DFT results

LaNbO₄ (Cmc2₁) | DFT-r2SCAN | minimum optical phonon frequency ω_min at the Γ point (imaginary modes negative): 20.19 cm^-1 | ⟨ε∞⟩: 5.006 | polarization-averaged long-wavelength refractive index: 2.237 [measured: LaNbO4 (fergusonite, C2/c): refractive index = 2.187 (single crystal, greatest principal value)]
NaZn₂GaO₄ (I4̄2m), (110) biaxial strain, ε = +2% | DFT-PBEsol | minimum optical phonon frequency ω_min at the Γ point (imaginary modes negative): 138.1 cm^-1 | ⟨ε∞⟩: 4.080 | polarization-averaged long-wavelength refractive index: 2.020
BiNbO₄ (Cmc2₁), (001) biaxial strain, ε = -1% | DFT-PBEsol | minimum optical phonon frequency ω_min at the Γ point (imaginary modes negative): 25.55 cm^-1 | ⟨ε∞⟩: 6.581 | polarization-averaged long-wavelength refractive index: 2.565
Y₂ZnIn (Fm3̄m) | CHGNet 0.3.0 (machine-learned potential) | minimum optical phonon frequency ω_min at the Γ point (imaginary modes negative): 56.28 cm^-1
HfNbN₂ (P6₃/mmc) | DFT-PBEsol | minimum optical phonon frequency ω_min at the Γ point (imaginary modes negative): 86.58 cm^-1 | 300 K lattice-scattering resistivity in the basal plane: 60.36 μΩ-cm | c-axis ρe-ph at 300 K: 31.94 μΩ-cm | total EPC strength λ: 1.299 | mean free path le of conduction electrons at 300 K: 2.177 nm
Pd₃Ga₂ (I4/mmm) | DFT-HSE06 | minimum optical phonon frequency ω_min at the Γ point (imaginary modes negative): 69.83 cm^-1
InGa₅P₅Sb (P3m1), (0001) biaxial strain, ε = +2.4% | DFT-r2SCAN | minimum optical phonon frequency ω_min at the Γ point (imaginary modes negative): 38.39 cm^-1
Ru₆CoIr (Pm3̄) | MACE-MPA-0 (machine-learned potential) | minimum optical phonon frequency ω_min at the Γ point (imaginary modes negative): -94.96 cm^-1
In₃GaPSb₃ (Pm), [001], [010] shear strain component = +3% | SOGGA | minimum optical phonon frequency ω_min at the Γ point (imaginary modes negative): 23.79 cm^-1
HfTi₂SiO₈ (Imm2) | SevenNet-0 (machine-learned potential) | minimum optical phonon frequency ω_min at the Γ point (imaginary modes negative): -111.8 cm^-1
scheelite-type BaWO4 (I41/a), -3% biaxial strain in the (001) plane, other dimensions held | DFT-PBEsol | minimum optical phonon frequency ω_min at the Γ point (imaginary modes negative): 50.89 cm^-1 | ⟨ε∞⟩: 3.707 | polarization-averaged long-wavelength refractive index: 1.925 | optical anisotropy Δn (ne − no): 0.011 [measured: unstrained BaWO4 (I41/a): refractive index = 1.84]
GaB2NP2 (P3m1) | DFT-PBEsol | minimum optical phonon frequency ω_min at the Γ point (imaginary modes negative): 141.6 cm^-1 | κ_lat ⊥ c at 300 K: 147.8 W/(m K)
Rb₂SnCl₆ (P3̄m1) | PET-OMat-S (machine-learned potential) | minimum optical phonon frequency ω_min at the Γ point (imaginary modes negative): 17.71 cm^-1
Al₃P₂Sb (P4̄m2) | PET-MAD-S 1.6+D3(BJ) (machine-learned potential) | minimum optical phonon frequency ω_min at the Γ point (imaginary modes negative): 52.94 cm^-1
MgZnI3Br (P1) | r2SCAN+D3(BJ) | minimum optical phonon frequency ω_min at the Γ point (imaginary modes negative): 41.60 cm^-1
IrCd₂ (Fm3̄m) | DFT (LDA) | minimum optical phonon frequency ω_min at the Γ point (imaginary modes negative): 149.5 cm^-1
Ag₃CuCl₄ (I4̄2m), +3.6% biaxial strain in (100), no Poisson relaxation | DFT-HSE06 | minimum optical phonon frequency ω_min at the Γ point (imaginary modes negative): 34.02 cm^-1
CuY₃N (Pm3̄m) | PET-MAD-S 1.6 (machine-learned potential) | minimum optical phonon frequency ω_min at the Γ point (imaginary modes negative): 49.20 cm^-1
MoSiGe (P3₂12), under 6 GPa pressure | PET-OMat-S+D3(BJ) (machine-learned potential) | minimum optical phonon frequency ω_min at the Γ point (imaginary modes negative): 151.4 cm^-1
YNiHgSi₂ (I4̄m2) | DFT (LDA) | minimum optical phonon frequency ω_min at the Γ point (imaginary modes negative): 78.59 cm^-1
CaRu₂Ge₂ (I4/mmm) | DFT-r2SCAN | minimum optical phonon frequency ω_min at the Γ point (imaginary modes negative): 129.3 cm^-1 | 300 K lattice-scattering resistivity in the basal plane: 22.59 μΩ-cm | c-axis ρe-ph at 300 K: 44.86 μΩ-cm | total EPC strength λ: 0.203 | mean free path le of conduction electrons at 300 K: 9.437 nm
NaAg₃HfTe₄ (P4̄3m) | SevenNet-l3i5 (machine-learned potential) | minimum optical phonon frequency ω_min at the Γ point (imaginary modes negative): 30.00 cm^-1
LuScTi₄Co₆ (I4/mmm), under 2.5 GPa pressure | DFT-r2SCAN | minimum optical phonon frequency ω_min at the Γ point (imaginary modes negative): 97.08 cm^-1
Al₅PAs₃Sb (R3m) | DFT-PBEsol | minimum optical phonon frequency ω_min at the Γ point (imaginary modes negative): 43.07 cm^-1